Calculated properties

| Compound | Space group | System | Method | Remark | Result | measured |
|---|---|---|---|---|---|---|
| orthorhombic HfTaNi₄Si₄ | Cmmm | at 10 gigapascals | PET-OMAD-S (machine-learned potential) | - | average volume per atom 12 Å³/atom | - |
| tetragonal Ti₅Mo | P4/mmm | - | r2SCAN meta-GGA | - | intensity reflection coefficient at 450 nm 50 %; intensity reflection coefficient at 550 nm 49 %; intensity reflection coefficient at 633 nm 53 %; intensity reflection coefficient at 650 nm 54 % | - |
| triclinic Ra₂Fe(HP₂O₇)(P₂O₇) | P1 | - | r2SCAN+U | - | electron effective mass for density of states calculations 32 m_e; NC (300 K) 4.5e+21 per cm³; energy distance to the next-lowest conduction band with the same spin orientation 0.02 eV; mh* 16 m_e; hole density-of-states effective mass 14 m_e; effective density of states for holes at room temperature 1.3e+21 per cm³ | - |
| triclinic C₄H₇N₈NaO₃ | P1̄ | - | r2SCAN+rVV10 | - | calculated band-gap energy 3.8 eV | - |
| orthorhombic Y211 (011) | Pnma | terminated by Cu over 2 O, from the bulk band edges | HSE06 hybrid DFT | - | surface ionization potential 5.7 eV | - |
| rhombohedral Ba₂AuN | R3m | - | WC | - | calculated band-gap energy 0.8 eV | - |
| Cd(0001) bonded to Li₂CO₃(001) (zabuyelite structure) | - | - | r2SCAN+rVV10 with HSE06 band edges | - | n-SBH 3.56 eV | - |
| orthorhombic HfTi₂Ir | Immm | - | r2SCAN meta-GGA | - | EFG Vzz (Ti) 2.65 ×10²¹ V/m²; asymmetry parameter of the electric field gradient at Ti 0.74 | - |
| trigonal BaLaPt₂As₂ | P3̄m1 | - | r2SCAN meta-GGA | - | formation enthalpy -1.3 eV atom⁻¹ | - |
| tetragonal Ga₂SiTe | I4̄2d | - | r2SCAN+SOC | The undoped crystal's own electrons and holes change the coefficient by 10 μV/K or more up to 10¹⁸ per cm³ at 900 K, and the second set's often at heavier doping and lower temperature too. Those values hang on the gap, and on giving electrons and holes the same relaxation time. r2SCAN usually makes a gap too narrow. HSE06 gives these bands a gap of 1.28 eV | a-axis electrical conductivity per relaxation time σ/τ of the undoped material at 600 K 0.00079 ×10¹⁸ per Ω m s; a-axis electrical conductivity per relaxation time σ/τ of the undoped material at 900 K 0.037 ×10¹⁸ per Ω m s; undoped conductivity σ along lattice vector c divided by scattering time τ at 600 K 0.00054 ×10¹⁸ per Ω m s; undoped conductivity σ along lattice vector c divided by scattering time τ at 900 K 0.027 ×10¹⁸ per Ω m s | - |
| orthorhombic HfMnAs | Pnma | - | r2SCAN meta-GGA | - | Drude plasma frequency 2.49 eV; Fermi velocity vF (rms) 2.55 ×10⁵ m/s; λ × ρ0 21.4 ×10⁻¹⁶ Ω m²; ωp,min 2.42 eV; largest principal value of ωp 2.61 eV; ρ × λ (best axis) 20.5 ×10⁻¹⁶ Ω m² | - |
| tetragonal CoPt₇ | I4/mmm | - | r2SCAN meta-GGA | - | density of states within about 0.2 eV of the Fermi energy 1.005 states/eV per atom; spin polarisation near the Fermi level -7.34 %; largest single-site spin moment (m_max) 2.255 Bohr magnetons | - |
| orthorhombic calcium metaniobate | Pbam | - | r2SCAN meta-GGA | - | bulk elastic modulus 124 GPa | - |
| tetragonal Fe₃Rh₄In | P4/mmm | - | r2SCAN meta-GGA | - | indium 5p occupation number per atom 2.4; occupied In 5p band center relative to the Fermi level -4.13 eV | - |
| PaRh3H | Pm-3m | - | r2SCAN meta-GGA | - | optical absorption per unit volume of a small spherical particle in water between 400 and 700 nm 7.1 μm²/μm³; optical absorption per unit volume of a small spherical particle in water between 700 and 1350 nm 5.6 μm²/μm³ | - |
| famatinite Cu3SbS4 | I-42m | - | r2SCAN meta-GGA | - | rms vibrational amplitude of copper along a single axis at T = 298 K 0.124 Å; rms vibrational amplitude of antimony along a single axis at T = 298 K 0.091 Å; rms vibrational amplitude of sulfur along a single axis at T = 298 K 0.100 Å | - |
| tetragonal HfCo₂Zn | P4/mmm | - | r2SCAN meta-GGA | - | absorptive part of the interband relative permittivity at 0.5 eV 51; absorptive part of the interband relative permittivity at 0.75 eV 52; absorptive part of the interband relative permittivity at 1 eV 43; absorptive part of the interband relative permittivity at 1.25 eV 34; absorptive part of the interband relative permittivity at 1.5 eV 30; absorptive part of the interband relative permittivity at 2 eV 27 | - |
| orthorhombic CaZn₂ | Imma | - | r2SCAN meta-GGA | - | electron-phonon coupling parameter λep 0.38; relative contribution of the three lowest phonon branches to λ 35 %; SC transition temperature (Tc) 0.13 K; anisotropic superconducting transition temperature 0.15 K; superconducting transition temperature from the McMillan formula 0.16 K; Allen–Dynes Tc 0.16 K | - |
| a-Zr₂Al₂O₇ | - | niobium-for-aluminum substitution, mean of the individual site values | HSE06 hybrid DFT | this method missed its lab check; a learned potential made the glass | vertical charge transition level above the VBM, charge +2 to +1 4.46 eV; vertical transition level (+2 → +1), depth below the conduction band minimum 0.81 eV; vertical charge transition level above the VBM, charge +1 to +2 2.11 eV; vertical transition level (+1 → +2), depth below the conduction band minimum 3.16 eV; vertical charge transition level above the VBM, charge +1 to 0 4.99 eV; vertical transition level (+1 → 0), depth below the conduction band minimum 0.17 eV | - |
| rhombohedral Bi2Se3 | R-3m | Se on Bi's site, in the growth that favours it most | r2SCAN+rVV10 with HSE06 band edges | further charges may be stable | formation energy ΔEf with the Fermi level at the center of the bandgap 0.94 eV | - |
| Sc2Mg3AgAu2 | P-4m2 | - | r2SCAN meta-GGA | - | density of states at the Fermi energy 0.50 per eV per atom | - |
| cubic ordered CdTe₀.₈₇₅Se₀.₁₂₅ | F4̄3m | - | r2SCAN+rVV10 and r2SCAN | - | dimensionless Fröhlich coupling strength for electrons 0.306; electron polaron binding energy 6.5 meV; polaronic electron mass 0.099 m_e; Fröhlich electron-phonon coupling parameter for holes 0.740; stabilisation energy of the hole polaron 16 meV; effective mass of the hole polaron 0.72 m_e | - |
| tetragonal MgTiIrIn | P4mm | - | r2SCAN meta-GGA | - | average Bader volume per Mg atom 6.0 Å³; average Bader volume per Ti atom 10.4 Å³; average Bader volume per Ir atom 26.7 Å³; average Bader volume per In atom 27.8 Å³ | - |
| HfTiSe3 | P-1 | - | r2SCAN+rVV10 | - | D_calc 7.01 g cm⁻³; energy above the convex hull of competing phases 10 meV/atom; cohesion energy 5.39 eV atom⁻¹; DOS(EF) 0.19 per eV per atom | - |
| monoclinic Ag₂CdSnSe₃S | Cm | indium-for-cadmium substitution, at the allowed chemical potentials that minimize its formation energy | r2SCAN+rVV10 with HSE06 band edges | - | formation energy ΔEf with the Fermi level at the center of the bandgap 0.31 eV | - |
| CeGd2TaO7 | Cmcm | - | r2SCAN+U | - | electron effective mass along [001] 0.99 m_e; effective electron mass in the b direction 2.7 m_e; me*[100] 4.4 m_e | - |
| Ga5PAs4 | Imm2 | +3% biaxial strain in the (001) plane, other dimensions held | r2SCAN+rVV10 | - | calculated lowest direct bandgap 0.612 eV | unstrained Ga5PAs4 (alloy, F-43m): band gap = 1.62 eV (300 K) |
| monazite lanthanum phosphate | - | - | r2SCAN0 | - | shear modulus of a randomly oriented polycrystal 57.0 GPa; Young's modulus of a randomly oriented polycrystal 148 GPa; Poisson's ratio (polycrystalline average) 0.297; c11 265 GPa; c12 75.8 GPa; c13 72.8 GPa | shear modulus = 52 GPa (monazite), Young's modulus = 133 GPa (polycrystal), Poisson's ratio = 0.28 (monazite) |
| monoclinic Pt₂GaSn | P2₁/m | - | r2SCAN meta-GGA | - | EFG Vzz (Ga) -6.91 ×10²¹ V/m²; asymmetry parameter of the electric field gradient at Ga 0.41; magnitude of e²qQ/h at the Ga site 28.6 MHz; highest Ga NQR frequency 14.7 MHz; EFG Vzz (Sn) 8.61 ×10²¹ V/m²; asymmetry parameter of the electric field gradient at Sn 0.42 | - |
| orthorhombic FrNb₃O₈ | Cmcm | - | r2SCAN meta-GGA | - | energy above the convex hull 10 meV/atom; D_calc 5.21 g cm⁻³; E_form (SOC) -2.838 eV atom⁻¹ | - |
| UI3Br | Cmcm | - | r2SCAN+rVV10 | - | calculated band-gap energy 0.9 eV | - |
| Al0.6875Ga0.3125As/AlAs on Al0.6875Ga0.3125As(001) | - | - | HSE06+SOC | - | Ec(AlAs) - Ec(Al₀.₆₈₇₅Ga₀.₃₁₂₅As) -0.169 eV; Ev(Al₀.₆₈₇₅Ga₀.₃₁₂₅As) - Ev(AlAs) 0.188 eV; calculated band gap of Al₀.₆₈₇₅Ga₀.₃₁₂₅As 1.968 eV; calculated band gap of AlAs 1.986 eV | - |